Simulation summary

According to r²SCAN, hexagonal magnesium diboride has an average volume per atom of 9.6 Å3/atom. In the lab, MgB2 (P6/mmm) shows a volume of 9.68 Å³/atom (diffraction).